Simulation summary

r2SCAN+rVV10 predicts that cubic Na(100) deposited on cubic CaO(100) (remark: this method failed a lab check: work of separation) has an ideal work of separation of 0.310 J m⁻².
r2SCAN+rVV10+SOC predicts that Na3In2GaO6 (P-31m) (-1% uniaxial strain along [0001]) has an average volume per atom of 11.7 Å³ per atom.
r2SCAN+rVV10 gives rhombohedral Pd$_{20}$Te$_7$(01$\bar{1}$2) deposited on monoclinic HgCdO$_2$(11$\bar{1}$) a minimum distance across the interface d$_{min}$ of 2.19 angstrom and an interface dipole Δ of 0.17 eV.
PBEsol gives Co$_6$LiZnGa$_4$ (I4/mmm) ((100) plane strained biaxially by -0.5%) a DOS within ~0.4 eV of E$_F$ of 0.884 states/eV per atom, a strain energy of 0.612 meV per atom and a mean biaxial stress (tension positive) of -1.838 GPa.
r2SCAN+rVV10 shifted to the HSE06 gap gives vanadyl phosphate (P4/n) a static index of refraction (electronic only) of 2.09, an optical permittivity ε$_{opt}$ of 4.35, a refractive index at 589 nm of 2.17, a long-wavelength birefringence of 0.044, an optical anisotropy Δn (589 nm) of 0.014 and an Abbe no. of 16.
HSE06 gives Zn$_7$STe$_6$ (I$\bar{4}$m2) a theoretical VBM–CBM gap of 2.11 eV.
r2SCAN+rVV10 predicts that In$_3$AlP$_4$ (I$\bar{4}$2m) (cell parameters taken from In$_3$AlAs$_4$) has a theoretical smallest direct gap of 1.022 eV. Experiment gives In3AlP4 (alloy, P63mc) a band gap of 2.05 eV (nanostructure, 300 K, cathodoluminescence).
r²SCAN predicts that La2WCrC3 (Cm) has a formation enthalpy of -0.20 eV per atom.